hexagonal Ba$_3$TiTe$_5$ (P6$_3$/mcm) by DFT (PBE) => calculated density 5.96 g/cm³, energy above the convex hull of competing phases 75 meV/atom, crystal binding energy relative to isolated atoms 3.93 eV/atom, density of states at the Fermi level 0.48 per eV per atom
tetragonal CsRb(N$_3$)$_2$ (P4/mcc) by r2SCAN meta-GGA (remark: with a line 88% as strong at 124 cm⁻¹) => phonon frequency ω of the strongest Raman-active mode with 120 < ω < 400 cm⁻¹ 153 1/cm
tetragonal SrBrCl (P4/nmm) by HSE06 hybrid DFT => calculated minimum vertical gap between the valence and conduction bands 5.65 eV, calculated density 3.87 g/cm³, energy above the convex hull of competing phases 37 meV/atom
tetragonal HfZr$_2$N$_3$ (I4/mmm) by r2SCAN meta-GGA => E$_{form}$ -1.93 eV/atom
orthorhombic MnO$_2$ (Cmmm) by r2SCAN+U => E$_{form}$ -1.73 eV/atom [experiment: MnO2 (phase not stated): formation enthalpy -520.3 kJ/mol (298 K)]
KLaS2 (R-3m), +4.5% biaxial strain in the (0001) plane, other dimensions held by DFT (PBEsol) (remark: without LO-TO splitting) => top zone-centre optical mode 216 1/cm
rhombohedral Y$_4$Mg$_2$Se$_3$S$_5$ (R3m) by HSE06 hybrid DFT => calculated band gap E$_g$ 2.48 eV
TiN on nitride planes Al·Al·Al·Al·Al·Al·Al·Al·Al·Al·Al·Al·Al on GaN at +0% strain, In in channel plane 4 by LDA (remark: planes in order from the GaN) => carrier density per unit area 31.9 10¹²/cm², averaged barrier height φ$_{avg}$ 1.95 eV, minimum intralayer buckling δ$_{min}$ of the nitride planes 0.54 angstrom, two-dimensional electron gas (2DEG) depth 7.35 angstrom, subband energy separation 1.01 eV
ReO3-type UO$_3$ by r2SCAN meta-GGA => calculated density 6.69 g/cm³, energy above the convex hull of competing phases -71 meV/atom, crystal binding energy relative to isolated atoms 6.72 eV/atom [experiment: density 6.7 g/cm³ (δ, cubic)]
fluorite-type PtSn$_2$ by DFT (PBEsol) => bulk modulus B$_0$ 108 GPa
cubic LiBaTiH$_6$ (F$\bar{4}$3m) by HSE06 hybrid DFT => calculated band gap E$_g$ 0.00 eV
Ca2MnO3 (P-3m1) by r2SCAN+U => magnetic moment per atom 0.00 μB/atom
monoclinic Ac$_3$Cu$_2$Ge$_4$ (C2/m), (310) surface plane by r2SCAN meta-GGA => work function Φ 3.23 eV
KSi2O3N (Ama2) by DFT (PBE) => E$_{form}$ -2.18 eV/atom
cubic BaSb$_3$Te$_4$ (Pm$\bar{3}$m), wavelength: 633, thickness: 10 by PBEsol, for the best-conducting or the mean polarisation => lowest plasmon resonance energy (max-conductivity or avg. polarization) 4.11 eV
trigonal Ti$_3$Ni$_2$ (P$\bar{3}$m1) by SevenNet-l3i5 (machine-learned potential) => elastic stiffness c44 23.57 GPa, Poisson's ratio (Voigt–Reuss–Hill average) 0.394, longitudinal wave velocity of the polycrystalline aggregate 4.971 km s⁻¹, transverse sound velocity v$_t$ of the polycrystalline aggregate 2.077 km s⁻¹, Debye temperature from elastic constants 279.8 K
Li2CN2 (P42/mnm) by HSE06 hybrid DFT => calculated minimum vertical gap between the valence and conduction bands 6.56 eV
TaRuRhTi (P4mm) by r2SCAN meta-GGA => calculated density 11.89 g/cm³, mean nearest-neighbor separation 2.652 angstrom, lattice constant a 2.978 angstrom, unit-cell parameter c 6.818 angstrom, mean Ti-site bond distance (CN = 8) 2.621 angstrom
1T-TaS2 (P-3m1), sheet, 2 layers by PBE+D3(BJ) => cleaving energy 0.61 J/m^2
monoclinic GaAl$_4$Sb$_5$O$_{20}$ (C2/m) by r2SCAN meta-GGA => DOS effective mass of electrons m$_{de}$ 0.31 m0, lightest principal electron mass 0.27 m0, electron effective mass in the heaviest direction 0.39 m0, energy of the next band above the CBM at the same k-point, relative to the CBM 2.21 eV, density of states effective mass of holes m$_{dh}$ 1.38 m0, lowest hole effective mass in any crystal direction 1.06 m0
tetragonal ScInN$_2$ (P4/mmm), (1,1) superlattice by DFT (PBE) (remark: doubtful) => hole effective mass (harmonic mean over directions) 0.526 m0
hexagonal ZnS, 5 GPa by DFT-LDA => hole effective mass (harmonic mean over directions) 0.442 m0 [experiment: ZnS (P63mc) at ambient pressure: hole mass 1.4 m_e (along c, top)]
tetragonal EuHCl (P4/nmm) by r2SCAN meta-GGA => proportion of the equilibrium crystal habit covered by {001} faces 47 %
NaInO2 (R-3m) by r2SCAN meta-GGA => calculated density 5.70 g/cm³, energy above the convex hull of competing phases -171 meV/atom, crystal binding energy relative to isolated atoms 4.17 eV/atom